In3Sb (space group P63/mmc, No. 194) | r2SCAN+rVV10 | energy above hull (E_hull): 137 meV/atom | cohesive energy: 2.65 eV per atom | density of states at the Fermi level: 0.28 per eV per atom | unrenormalised electronic heat capacity coefficient: 2.64 mJ/(mol K²) | crystal density: 7.20 g cm⁻³ | DFT+SOC formation energy: 0.038 eV per atom
Sr6Zn2Bi (space group Immm, No. 71) | r2SCAN | energy above hull (E_hull): 56 meV/atom | cohesive energy: 2.13 eV per atom | density of states at the Fermi level: 0.58 per eV per atom | unrenormalised electronic heat capacity coefficient: 12.24 mJ/(mol K²) | crystal density: 4.13 g cm⁻³ | DFT+SOC formation energy: -0.348 eV per atom
BaPdSi3 (space group I4mm) | r2SCAN | energy above hull (E_hull): 28 meV/atom | cohesive energy: 4.53 eV per atom | density of states at the Fermi level: 0.35 per eV per atom | unrenormalised electronic heat capacity coefficient: 4.10 mJ/(mol K²) | crystal density: 5.46 g cm⁻³
YPd6Cu5 (space group Cmmm, No. 65) | r2SCAN | energy above hull (E_hull): 56 meV/atom | cohesive energy: 4.33 eV per atom | density of states at the Fermi level: 0.24 per eV per atom | unrenormalised electronic heat capacity coefficient: 6.7 mJ/(mol K²) | crystal density: 10.05 g cm⁻³
TaNbSe (space group P4/nmm, No. 129) | r2SCAN+rVV10 | energy above hull (E_hull): 0.0 meV/atom | cohesive energy: 6.56 eV per atom | density of states at the Fermi level: 0.57 per eV per atom | unrenormalised electronic heat capacity coefficient: 4.02 mJ/(mol K²) | crystal density: 10.38 g cm⁻³ | DFT+SOC formation energy: -0.623 eV per atom
MgMnAu2 (space group P4/mmm) | r2SCAN | energy above hull (E_hull): 23 meV/atom | cohesive energy: 3.40 eV per atom | density of states at the Fermi level: 0.35 per eV per atom | unrenormalised electronic heat capacity coefficient: 3.28 mJ/(mol K²) | crystal density: 11.53 g cm⁻³ | DFT+SOC formation energy: -0.468 eV per atom
CoHf3S6 (space group R-3) | r2SCAN | energy above hull (E_hull): 57 meV/atom | cohesive energy: 5.72 eV per atom | density of states at the Fermi level: 0.31 per eV per atom | unrenormalised electronic heat capacity coefficient: 7.3 mJ/(mol K²) | crystal density: 6.73 g cm⁻³ | DFT+SOC formation energy: -1.564 eV per atom
UNpSbN2 (space group I4mm, No. 107) | r2SCAN | energy above hull (E_hull): 0.0 meV/atom | cohesive energy: 5.87 eV per atom | density of states at the Fermi level: 0.10 per eV per atom | unrenormalised electronic heat capacity coefficient: 1.15 mJ/(mol K²) | crystal density: 10.89 g cm⁻³ | DFT+SOC formation energy: -1.499 eV per atom
Ba2MgAg7 (space group P-4m2, No. 115) | r2SCAN | energy above hull (E_hull): 61 meV/atom | cohesive energy: 2.75 eV per atom | density of states at the Fermi level: 0.42 per eV per atom | unrenormalised electronic heat capacity coefficient: 9.8 mJ/(mol K²) | crystal density: 6.94 g cm⁻³
AgIn5O8 (space group F-43m, No. 216) | r2SCAN | energy above hull (E_hull): 113 meV/atom | cohesive energy: 4.25 eV per atom | density of states at the Fermi level: 0.14 per eV per atom | unrenormalised electronic heat capacity coefficient: 4.5 mJ/(mol K²) | crystal density: 6.92 g cm⁻³
La6CoNi2 (space group P21/c, No. 14) | r2SCAN | energy above hull (E_hull): 57 meV/atom | cohesive energy: 4.29 eV per atom | density of states at the Fermi level: 0.98 per eV per atom | unrenormalised electronic heat capacity coefficient: 20.88 mJ/(mol K²) | crystal density: 6.45 g cm⁻³
La3Zn2Al (space group P-3m1, No. 164) | r2SCAN | energy above hull (E_hull): 32 meV/atom | cohesive energy: 3.40 eV per atom | density of states at the Fermi level: 1.06 per eV per atom | unrenormalised electronic heat capacity coefficient: 14.94 mJ/(mol K²) | crystal density: 5.90 g cm⁻³
Ba5ScS6 (space group C2/m) | r2SCAN+rVV10 | energy above hull (E_hull): 94 meV/atom | cohesive energy: 5.12 eV per atom | density of states at the Fermi level: 0.23 per eV per atom | unrenormalised electronic heat capacity coefficient: 6.6 mJ/(mol K²) | crystal density: 4.37 g cm⁻³
YIr4Zn8 (space group I4/mmm) | r2SCAN | energy above hull (E_hull): 33 meV/atom | cohesive energy: 3.81 eV per atom | density of states at the Fermi level: 0.31 per eV per atom | unrenormalised electronic heat capacity coefficient: 9.5 mJ/(mol K²) | crystal density: 11.39 g cm⁻³ | DFT+SOC formation energy: -0.382 eV per atom
YScMn2Si2C (space group Cm, No. 8) | r2SCAN | energy above hull (E_hull): 17 meV/atom | cohesive energy: 5.13 eV per atom | density of states at the Fermi level: 0.47 per eV per atom | unrenormalised electronic heat capacity coefficient: 7.70 mJ/(mol K²) | crystal density: 4.78 g cm⁻³
MgHf2CoIr2Al2 (space group P-4m2) | r2SCAN | energy above hull (E_hull): 59 meV/atom | cohesive energy: 5.83 eV per atom | density of states at the Fermi level: 0.36 per eV per atom | unrenormalised electronic heat capacity coefficient: 6.80 mJ/(mol K²) | crystal density: 11.65 g cm⁻³ | DFT+SOC formation energy: -0.757 eV per atom
LaZrCu2 (space group P4/mmm, No. 123) | r2SCAN | energy above hull (E_hull): 73 meV/atom | cohesive energy: 4.44 eV per atom | density of states at the Fermi level: 0.86 per eV per atom | unrenormalised electronic heat capacity coefficient: 8.12 mJ/(mol K²) | crystal density: 7.27 g cm⁻³
Ti3ZnC (space group Cmcm) | r2SCAN | energy above hull (E_hull): 0.0 meV/atom | cohesive energy: 5.20 eV per atom | density of states at the Fermi level: 0.59 per eV per atom | unrenormalised electronic heat capacity coefficient: 6.90 mJ/(mol K²) | crystal density: 5.23 g cm⁻³
Ce2Ni3Si5 (space group Ibam) | r2SCAN | energy above hull (E_hull): 0.0 meV/atom | cohesive energy: 5.31 eV per atom | density of states at the Fermi level: 0.64 per eV per atom | unrenormalised electronic heat capacity coefficient: 15.0 mJ/(mol K²) | crystal density: 6.34 g cm⁻³ [expt.: Sommerfeld coefficient 124 mJ/(mol K²) (roughly, from 2 to 20 K, from the heat capacity)]
Y2MgN (space group P63/mmc, No. 194) | r2SCAN | energy above hull (E_hull): 112 meV/atom | cohesive energy: 4.61 eV per atom | density of states at the Fermi level: 0.40 per eV per atom | unrenormalised electronic heat capacity coefficient: 3.76 mJ/(mol K²) | crystal density: 4.06 g cm⁻³
Ti6ON2 (space group P-31m, No. 162) | r2SCAN | energy above hull (E_hull): 15 meV/atom | cohesive energy: 6.12 eV per atom | density of states at the Fermi level: 0.67 per eV per atom | unrenormalised electronic heat capacity coefficient: 14.31 mJ/(mol K²) | crystal density: 4.99 g cm⁻³
Sr3PtSn2 (space group Pnma, No. 62) | r2SCAN | energy above hull (E_hull): 60 meV/atom | cohesive energy: 3.73 eV per atom | density of states at the Fermi level: 0.73 per eV per atom | unrenormalised electronic heat capacity coefficient: 10.32 mJ/(mol K²) | crystal density: 5.84 g cm⁻³ | DFT+SOC formation energy: -0.790 eV per atom
MgAu2In (space group Pm, No. 6) | r2SCAN | energy above hull (E_hull): 36 meV/atom | cohesive energy: 3.15 eV per atom | density of states at the Fermi level: 0.32 per eV per atom | unrenormalised electronic heat capacity coefficient: 3.00 mJ/(mol K²) | crystal density: 11.27 g cm⁻³ | DFT+SOC formation energy: -0.423 eV per atom
La3Ir2Ge4 (space group C2/m) | r2SCAN | energy above hull (E_hull): 34 meV/atom | cohesive energy: 5.52 eV per atom | density of states at the Fermi level: 0.40 per eV per atom | unrenormalised electronic heat capacity coefficient: 8.55 mJ/(mol K²) | crystal density: 9.01 g cm⁻³ | DFT+SOC formation energy: -0.900 eV per atom
MgHfCu2 (space group P4/mmm, No. 123) | r2SCAN | energy above hull (E_hull): 65 meV/atom | cohesive energy: 4.05 eV per atom | density of states at the Fermi level: 0.46 per eV per atom | unrenormalised electronic heat capacity coefficient: 4.32 mJ/(mol K²) | crystal density: 8.44 g cm⁻³ | DFT+SOC formation energy: -0.090 eV per atom
CeAsS (space group Pnma, No. 62) | r2SCAN | energy above hull (E_hull): 0.0 meV/atom | cohesive energy: 5.09 eV per atom | density of states at the Fermi level: 0.21 per eV per atom | unrenormalised electronic heat capacity coefficient: 1.47 mJ/(mol K²) | crystal density: 5.94 g cm⁻³
SrMgInSn2 (space group I-4m2) | r2SCAN | energy above hull (E_hull): 41 meV/atom | cohesive energy: 2.90 eV per atom | density of states at the Fermi level: 0.32 per eV per atom | unrenormalised electronic heat capacity coefficient: 3.75 mJ/(mol K²) | crystal density: 5.32 g cm⁻³ | DFT+SOC formation energy: -0.419 eV per atom
HfCoZn (space group P-62m, No. 189) | r2SCAN | energy above hull (E_hull): 59 meV/atom | cohesive energy: 4.44 eV per atom | density of states at the Fermi level: 0.60 per eV per atom | unrenormalised electronic heat capacity coefficient: 4.20 mJ/(mol K²) | crystal density: 11.18 g cm⁻³ | DFT+SOC formation energy: -0.253 eV per atom
CrPt7 (space group Fm-3m) | r2SCAN | energy above hull (E_hull): 23 meV/atom | cohesive energy: 5.57 eV per atom | density of states at the Fermi level: 1.49 per eV per atom | unrenormalised electronic heat capacity coefficient: 28.16 mJ/(mol K²) | crystal density: 19.45 g cm⁻³ | DFT+SOC formation energy: -0.162 eV per atom
Zr2CoGa2 (space group C2/m, No. 12) | r2SCAN | energy above hull (E_hull): 60 meV/atom | cohesive energy: 4.91 eV per atom | density of states at the Fermi level: 0.60 per eV per atom | unrenormalised electronic heat capacity coefficient: 7.10 mJ/(mol K²) | crystal density: 7.32 g cm⁻³
Pd5RhTe12 (space group C2/m, No. 12) | r2SCAN+rVV10 | energy above hull (E_hull): 30 meV/atom | cohesive energy: 3.57 eV per atom | density of states at the Fermi level: 0.39 per eV per atom | unrenormalised electronic heat capacity coefficient: 16.6 mJ/(mol K²) | crystal density: 7.83 g cm⁻³ | DFT+SOC formation energy: -0.339 eV per atom
Ca2Cu4ZnGe3 (space group P-4m2) | r2SCAN | energy above hull (E_hull): 34 meV/atom | cohesive energy: 3.65 eV per atom | density of states at the Fermi level: 0.39 per eV per atom | unrenormalised electronic heat capacity coefficient: 9.2 mJ/(mol K²) | crystal density: 6.00 g cm⁻³